DFT results

C30H28CuN8O6S2 [P-1] was studied in r2SCAN+rVV10, where its cell volume per atom equals 10.1 Å^3/atom.
ordered Ta0.5Nb2.5Se12I [Cccm] was studied in r2SCAN, where its cell volume per atom equals 28.5 Å^3/atom.
Within optB88-vdW, Co2B [I4/mcm] is found to have a cell volume per atom of 8.7 Å^3/atom. When it is measured, the volume is 8.85 Å³/atom (diffraction).
Within SevenNet-0 (machine-learned potential), Al3CuIrRu [P2/m] is found to have a cell volume per atom of 16.5 Å^3/atom.
ordered Mg0.5Hg0.5Se [P4/mmm] was studied in PBEsol, where its cell volume per atom equals 21.8 Å^3/atom.
InSr3O [Pm-3m] (-1% (001) biaxial strain) was studied in r2SCAN, where its cell volume per atom equals 28.0 Å^3/atom.
Within r2SCAN, AlPbIO6 [P312] is found to have a cell volume per atom of 13.5 Å^3/atom.
Within r2SCAN, Ag3AsSe3 [R3c] (-1.5% (0001) biaxial strain) is found to have a cell volume per atom of 23.9 Å^3/atom. When unstrained Ag3AsSe3 (R3c) is measured, the volume is 23.06 Å³/atom (diffraction).
Within HSE06, CdSr2GeN [P21/m] is found to have a cell volume per atom of 25.1 Å^3/atom.
In5ZnRh2 [P42/m] was studied in r2SCAN, where its cell volume per atom equals 21.4 Å^3/atom.
Within r2SCAN, In5PtPdSr [Imm2] is found to have a cell volume per atom of 23.6 Å^3/atom.
CoSi [R-3m] was studied in GAM, where its cell volume per atom equals 11.7 Å^3/atom.